Simulation summary

Within r2SCAN meta-GGA, La2 Ni3 Sn5 [Ibam, #72] is found to have a resistivity times mean free path along worst axis of 41.3 ×10⁻¹⁶ Ω m².
Mn1 O9 Ra3 Sn2 [P3̄m1, #164] was studied in r²SCAN+U, where its distance to the next valence band of its spin equals 0.00 eV.
The (010) surface plane of Al4 Y5 [C2/m, #12] (Al4 Y5-terminated, with Al4 Y5 beneath) was studied in r2SCAN meta-GGA, where its work function equals 3.37 eV.
Within r²SCAN with HSE06 band edges, W vacancy in YWN3 [C2/c] (remark: further charges may be stable) is found to have a zero phonon line (electron capture at charge +2) of 1.69 eV and a classical barrier to nonradiative capture (electron capture at charge +2) of 0.13 eV.
Br1 O4 Tm1 W1 [P1̄, #2] was studied in r²SCAN shifted to the HSE06 gap, where its refractive index at 589 nm (at 16° from b) equals 1.95, its refractive index at 589 nm (at 21° from a) equals 2.01 and its refractive index at 589 nm (perpendicular to the ab plane) equals 2.05.
Within r2SCAN meta-GGA, Y3CuSn2 [Pnma] is found to have a plasma frequency of 1.59 eV, a rms Fermi velocity of 2.01 ×10⁵ m/s, a resistivity times mean free path of 42.7 ×10⁻¹⁶ Ω m², a lowest plasma frequency of 1.17 eV, a highest plasma frequency of 1.77 eV and a resistivity times mean free path along best axis of 33.0 ×10⁻¹⁶ Ω m².
Ce1 Co9 Ge4 [I4/mcm, #140] was studied in r²SCAN+SOC, where its spin magnetisation equals 0.88 T.
Within r²SCAN+rVV10, Mg1 Sc1 Se4 Y1 [Imma, #74] is found to have an elastic constant (C11) of 92.7 GPa, an elastic constant (C12) of 35.8 GPa, an elastic constant (C13) of 49.4 GPa, an elastic constant (C22) of 96.9 GPa, an elastic constant (C23) of 53.3 GPa and an elastic constant (C33) of 80.1 GPa.
Hg2 O7 Sb2 [Fd3̄m, #227] was studied in r2SCAN meta-GGA, where its static permittivity equals 14.0.
Co2 Hf2 In1 [Immm, #71] was studied in r2SCAN meta-GGA, where its log moment slope with log volume equals 3.07 and its hydrostatic bulk modulus equals 140 GPa.
Within HSE06 hybrid DFT, Sr2TbPaP4 [P2/m] (remark: 4f levels left out) is found to have a calculated least direct gap of 0.77 eV, a calculated band gap with spin-orbit coupling of 0.70 eV and a calculated least direct gap with spin-orbit coupling of 0.73 eV.
Within r2SCAN meta-GGA, Mo3 Nb4 Ta4 [C2/m, #12] is found to have an interband ε2 (3 eV) of 19 and an interband ε2 (5 eV) of 19.
Within r²SCAN+rVV10 with HSE06 band edges, a TmIn₃(100) contact to gadolinium indate (101̄0) (remark: this method failed a lab check: a barrier's change between two metals on one substrate; 4f levels left out) is found to have an electron barrier of -0.150 eV and a hole barrier of 3.69 eV.
Within r²SCAN+rVV10, Ag1 In1 Sn1 Te4 [I4̄, #82] (at 600 K) is found to have a frequency below which heat is carried (50%) of 24 cm-1 and a frequency below which heat is carried (90%) of 44 cm-1.
alpha′-Ag₃In [Pm3̄m, #221] was studied in r2SCAN meta-GGA, where its density of states within about 0.4 eV of the Fermi level equals 0.298 states/eV per atom.
Br3 H3 N1 Sc1 [P1̄, #2] was studied in HSE06 hybrid DFT, where its calculated band gap equals 4.30 eV.
Hg1 I6 In1 V1 [P312, #149] was studied in r²SCAN+U+rVV10, where its energy of formation equals -0.49 eV/atom.
Within r2SCAN meta-GGA, Be2 Co2 Zr1 [C2/m, #12] is found to have a density of 6.31 g/cm³, an energy above competing phases of 126 meV/atom, a cohesive energy of 4.71 eV/atom and a states at Fermi level of 0.38 per eV per atom.
Sn1 Ti2 [I4/mmm, #139] was studied in r2SCAN meta-GGA, where its resistivity times mean free path along worst axis equals 24.5 ×10⁻¹⁶ Ω m².
Within HSE06+SOC, n-type carriers in Ba3 N8 O6 P6 [P3̄, #147] is found to have a Seebeck coefficient at 900 K (doping 1e+18 per cm³) of -745 μV/K, a Seebeck coefficient at 900 K (doping 1e+19 per cm³) of -547 μV/K, a Seebeck coefficient at 900 K (doping 1e+20 per cm³) of -349 μV/K and a Seebeck coefficient at 900 K (doping 1e+21 per cm³) of -154 μV/K.
Nd3Ni2TaO9 [P21/c] (temperature: 300) was studied in r²SCAN+U, where its share of the heat-carrying phonons' scattering that is by four-phonon collisions at 300 K by the Boltzmann equation in r2SCAN+U equals 5.0 % and its free path beyond which half of the heat is carried at 300 K by the Boltzmann equation in r2SCAN+U equals 44.2 nm.
Within r2SCAN meta-GGA, Mg3 Pd12 Y1 [P4/mmm, #123] is found to have an interband ε2 (0.5 eV) of 80, an interband ε2 (0.75 eV) of 40, an interband ε2 (1 eV) of 23, an interband ε2 (1.25 eV) of 18, an interband ε2 (1.5 eV) of 17 and an interband ε2 (2 eV) of 17.
Ca2Ta2O6F [Fd-3m] was studied in r2SCAN meta-GGA, where its field gradient Vzz (F) equals 0.00 ×10²¹ V/m².
Within r2SCAN meta-GGA, Ga3 Mn4 V2 [P3̄m1, #164] is found to have a states at the Fermi level per eV per atom of its element (V 3d) of 0.53, a states at the Fermi level per eV per atom of its element (Mn 3d) of 0.43, a states at the Fermi level per eV per atom of its element (Ga 4s) of 0.053 and a states at the Fermi level per eV per atom of its element (Ga 4p) of 0.27.
Within PBEsol+DMFT, Co1 Rh1 Ta1 Zn1 [F4̄3m, #216] (+2.4% biaxial strain in the (110) plane) is found to have a largest lasting moment of a d shell in the paramagnet of 0.441 μB, a largest instantaneous moment of a d shell of 1.465 μB and a mass enhancement of the quasiparticles of 1.498.
Rb2PuBr6 [P4/mnc] was studied in r²SCAN+rVV10 shifted to the HSE06 gap, where its calculated onset above band gap equals 0.21 eV, its onset of direct absorption at 10 per μm equals 3.28 eV, its direct absorption at 589 nm equals 0.00 per μm and its efficiency of an ideal solar cell 0.5 μm thick by direct absorption equals 13.6 %.
Within r²SCAN+U, Ba1 Cr2 O12 Se4 [P1̄, #2] is found to have an electrons per atom (filled shells, O 2p) of 4.9 and a band centre from the valence band top (filled shells, O 2p) of -3.23 eV.
N8 Si5 Sr2 [Pmn2₁, #31] was studied in HSE06 hybrid DFT, where its calculated least direct gap equals 4.51 eV and its calculated band gap with spin-orbit coupling equals 4.46 eV. Experimentally, it has an optical gap of 4.4 eV (approximate, reflection spectrum) and a band gap of 4.68 eV (orthorhombic, powder, diffuse reflection spectroscopy).
Within r²SCAN with HSE06 band edges, V_C in 4H-SiC (site 2a at 0 0 0.19, in the growth that favours it most) is found to have a formation energy with Fermi level in mid gap of 3.88 eV.
AgInSe2 [R3m] was studied in r²SCAN+SOC (remark: The undoped crystal's own electrons and holes change the coefficient by 10 μV/K or more up to 10²⁰ per cm³ at 300 K, up to 10²¹ at 600 K and up to 10²¹ at 900 K, and the second set's often at heavier doping and lower temperature too. Those values, of which some even have their sign reversed, hang on the overlap, and on giving electrons and holes the same relaxation time. r2SCAN can close a real gap. HSE06 gives these bands no gap), where its undoped conductivity over relaxation time (a, 300 K) equals 28 ×10¹⁸ per Ω m s, its undoped conductivity over relaxation time (a, 600 K) equals 34 ×10¹⁸ per Ω m s, its undoped conductivity over relaxation time (a, 900 K) equals 41 ×10¹⁸ per Ω m s, its undoped conductivity over relaxation time (c, 300 K) equals 6.7 ×10¹⁸ per Ω m s, its undoped conductivity over relaxation time (c, 600 K) equals 8.7 ×10¹⁸ per Ω m s and its undoped conductivity over relaxation time (c, 900 K) equals 11 ×10¹⁸ per Ω m s.
Within r2SCAN meta-GGA, Pd2 Pt1 Yb1 [P4/mmm, #123] (+1.6% biaxial strain in the (001) plane, other dimensions held) (remark: doubtful: the average over energy may be far from the value at the Fermi level itself, and can even change the other way) is found to have a density of states within about 0.2 eV of the Fermi level of 4.711 states/eV per atom.
Within r2SCAN meta-GGA, Au1 Pt1 Ti2 [P4/mmm, #123] is found to have a states at the Fermi level of 0.72 per eV per atom.